formula & space group & system & functional & remark & result & measured \\
\hline
YGaSi & P6$_{3}$/mmc, no. 194 & - & DFT-r2SCAN & - & mean Bader charge (Y) 1.58 e; mean Bader charge (Ga) -0.63 e; mean Bader charge (Si) -0.95 e & - \\
La3In2 & I4/mmm & - & HSEsol & - & computed band gap 0.00 eV & - \\
Ti$_{3}$Ir & Fm$\bar{3}$m, no. 225 & - & DFT-r2SCAN & doubtful: the cells may be in different spin or electronic states, so their differences needn't come from the stated change & density of states within about 0.2 eV of the Fermi level 1.478 states/eV per atom; mean Fermi velocity 3.110 10⁵ m/s & - \\
Ba2RuInO6 & Fm-3m & +0.5% biaxial strain in the (111) plane & PBEsol+DMFT & not the ground state & largest lasting moment of a d shell in the paramagnet 2.375 μB; largest instantaneous moment of a d shell 2.684 μB & - \\
KLaSe$_{4}$ & P4/nbm, no. 125 & - & r2SCAN+rVV10 & - & electron density of states mass 2.5 m_e; effective density of conduction states at 300 K 1e+20 per cm³; distance to the next conduction band 0.21 eV; hole mass 0.60 m_e; hole density of states mass 1.2 m_e; effective density of valence states at 300 K 3.1e+19 per cm³ & - \\
Tl5IF4 & C2/m & - & r2SCAN+rVV10 & - & volume 24.1 Å³/atom & - \\
Sr$_{2}$YO$_{3}$F & P4/nmm, no. 129 & - & DFT-PBEsol & - & mean electron mass 0.44 m_e & - \\
Mo$_{5}$N$_{4}$ & R3m, no. 160 & - & DFT-r2SCAN & - & computed band gap 0.00 eV & - \\
ZrZnInAl & Pmmm, no. 47 & neutral indium vacancy, 32-atom supercell & DFT-r2SCAN & - & mean outward shift of the defect site's first shell of neighbours -0.078 Å; largest shift of a host atom 0.168 Å & - \\
Ca$_{2}$MgNSb & P4/mmm, no. 123 & - & PET-OMAD-S (machine-learned potential) & - & lowest optical phonon at the zone centre (negative if imaginary) 67.10 cm⁻¹ & - \\
rubidium periodate & I4$_{1}$/a, no. 88 & oxygen vacancy & r2SCAN with HSE06 band edges & further charges may be stable & emission width at 300 K (electron capture at charge +1) 0.49 eV & - \\
La2ScAlS6 & P21/c & - & DFT-r2SCAN & - & elastic constant (C44) 54.5 GPa; elastic constant (C55) 39.0 GPa; elastic constant (C66) 39.3 GPa; elastic constant (C15) 3.1 GPa; elastic constant (C25) 1.9 GPa; elastic constant (C35) -6.3 GPa & - \\
Y$_{6}$Cu$_{2}$Al & Immm, no. 71 & - & DFT-r2SCAN & - & unscreened plasma energy of free electrons 1.86 eV; least unscreened plasma energy over polarisations 1.75 eV; lowest plasmon 12.62 eV; plasmonic quality −ε1/ε2 at 633 nm 0.36; sunlight absorbed by an opaque piece 42 %; daylight through a 10 nm film 33 % & - \\
Tl3CuNb2Se12 & P21/c & - & DFT-r2SCAN & - & energy of formation -0.54 eV/atom & - \\
Ba5Y8Ni4O21 & I4/m & - & r2SCAN+U & - & other spins edge below the valence band top 0.05 eV; other spins edge above the conduction band bottom 0.26 eV & - \\
Y$_{2}$PdAs$_{2}$ & P6$_{3}$/mmc, no. 194 & (30$\bar{3}$8)-oriented surface & DFT-r2SCAN & - & work function 3.79 eV & - \\
TaFeNiAl & F$\bar{4}$3m, no. 216 & - & DFT-r2SCAN & - & plasma frequency 2.02 eV; rms Fermi velocity 3.30 ×10⁵ m/s; resistivity times mean free path 40.9 ×10⁻¹⁶ Ω m²; spin polarisation of current 99 % & - \\
Tb$_{5}$Au$_{2}$Sb & I4/mcm, no. 140 & - & DFT-r2SCAN & - & width of hyperbolic range 0.00 eV; mean interband ε2 from 800 to 2500 nm 36 & - \\
KSrBe$_{2}$(BO$_{3}$)$_{2}$F & P6$_{3}$/m, no. 176 & - & DFT-r2SCAN & - & rms displacement at 298 K (B, c) 0.092 Å; rms displacement at 298 K (B, perpendicular to c) 0.070 Å; rms displacement at 298 K (O, c) 0.133 Å; rms displacement at 298 K (O, perpendicular to c) 0.078 Å; rms displacement at 298 K (F, c) 0.085 Å; rms displacement at 298 K (F, perpendicular to c) 0.136 Å & - \\
Sc$_{2}$HfAlC & P4/mmm, no. 123 & (100)-oriented surface, ScAl termination above ScHfC & DFT-r2SCAN & - & work function 3.19 eV & - \\
Pmmn Cu3Al(001) on Pm-3m SrTiO3(110) & - & - & r2SCAN+rVV10 & - & shortest distance across 1.81 Å; interface dipole 0.607 eV & - \\
HfVSnS$_{6}$ & R3, no. 146 & - & r2SCAN+D3(BJ) & without LO-TO splitting & top optical phonon 351 cm-1 & - \\
ordered MgZnSn$_{0.5}$Si$_{0.5}$O$_{4}$ & C2/m, no. 12 & - & DFT (LDA) & doubtful: it includes the strain energy of another functional's geometry & energy of formation -2.48 eV/atom & - \\
zircon-type yttrium arsenate & I4$_{1}$/amd, no. 141 & hydrogen in an interstitial position & r2SCAN with HSE06 band edges & - & zero phonon line (hole capture at charge -1) 3.94 eV; relaxation energy (hole capture at charge -1) 1.39 eV; mean phonon energy (hole capture at charge -1) 56 meV; lower bound on the Huang Rhys factor (hole capture at charge -1) 24.8; classical barrier to nonradiative capture (hole capture at charge -1) 1.17 eV; emission peak if radiative (hole capture at charge -1) 2.55 eV & - \\
MgPd5Sb & P4/mmm & - & DFT-r2SCAN & - & bulk modulus 140 GPa & - \\
Ag$_{2}$CdO$_{4}$ & I4$_{1}$/a, no. 88 & substitutional carbon on the oxygen site & DFT-HSE06 & - & transition level above valence band (+1/0) 1.51 eV; transition level below conduction band (+1/0) 0.64 eV; transition level above valence band (0/-1) 1.85 eV; transition level below conduction band (0/-1) 0.30 eV & - \\
chromium(III) chloride & Pm$\bar{3}$m, no. 221 & - & DFT-r2SCAN & - & density of states within about 0.2 eV of the Fermi level 1.365 states/eV per atom; mean Fermi velocity 1.493 10⁵ m/s; spin polarisation near the Fermi level 99.83 %; largest spin moment on one atom 3.755 μB & CrCl3 (R-3): ordered moment 2.86 μB (single crystal, for Cr, 5.5 K, single-crystal neutron diffraction) \\
cobalt(II) phosphide & P$\bar{4}$m2, no. 115 & - & DFT-r2SCAN & - & log moment slope with log volume 22.7; hydrostatic bulk modulus 215 GPa & - \\
ScRuZn$_{2}$ & I4/mmm, no. 139 & - & DFT-r2SCAN & - & volume 15.0 Å³/atom & - \\
Na2CdSnS4 & I-4 & - & r2SCAN+rVV10 and r2SCAN & - & strongest infrared line 274 cm-1; strongest infrared line's intensity 736 km/mol; total infrared intensity 2035 km/mol; highest polar longitudinal frequency 382 cm-1 & - \\
MgGa$_{2}$F$_{6}$ & C2/c, no. 15 & - & DFT-r2SCAN & - & bulk over shear modulus 1.48; longitudinal sound speed 4.09 km/s; transverse sound speed 2.44 km/s; mean sound speed 2.70 km/s; Debye temperature 327 K; minimum lattice thermal conductivity 0.83 W/(m K) & - \\
Sc$_{6}$MnAs$_{2}$ & P$\bar{6}$2m, no. 189 & - & DFT-r2SCAN & - & volume 20.5 Å³/atom & - \\